Compound  Space group  Case  Functional  Result  observed
Y$_{4}$GeO$_{8}$  Pnma  Y self-interstitial  HSE06 hybrid DFT  (+/3+) CTL above the VBM 2.61 eV; (+/3+) CTL below the CBM 2.40 eV  -
Mg3PdAu4  P4/mmm  -  r2SCAN meta-GGA  4d orbital population per Pd atom (occupied states) 9.5; occupied Pd 4d band center relative to the Fermi level -2.51 eV; 5d orbital population per Au atom (occupied states) 9.8; occupied Au 5d band center relative to the Fermi level -4.96 eV  -
CoICl  Pna2$_{1}$  -  r²SCAN+U+rVV10  antiferromagnetic-to-paramagnetic transition temperature 65 K; magnetic transition temperature (MFA) 102 K; Weiss temperature θ$_{W}$ -108 K; spin-wave bandwidth 18 meV; maximum magnon velocity 6.8 km/s  -
normal spinel magnesium aluminate  -  -  B1WC  mean atomic volume 9.3 Å³ per atom  volume = 9.87 Å³/atom (diffraction)
RaLaAlO$_{4}$  P2$_{1}$2$_{1}$2$_{1}$  -  an estimate of Ce³⁺'s light (r²SCAN+U ΔSCF and a learned potential's force constants)  estimated Stokes shift of the Ce³⁺ emission 0.28 eV; estimated bandwidth of each component of the Ce³⁺ emission doublet at 300 K 213 meV  -
gamma-molybdenum monocarbide  -  -2% biaxial strain in the (0001) plane  TM  mean atomic volume 10.0 Å³ per atom  -
Ag2ScGaS4  I-4  at 300 K  r2SCAN meta-GGA  3rd-order/2nd-order force ratio in percent for thermal displacements with classical statistics 23; 100 × τ$_{4ph}$⁻¹/τ$_{total}$⁻¹ for heat-carrying modes 35; percentage contribution of tunneling to thermal conductivity 22  -
Sc$_{5}$NbN$_{6}$  C2/m  -  r2SCAN meta-GGA  heat of formation -2.05 eV atom⁻¹  -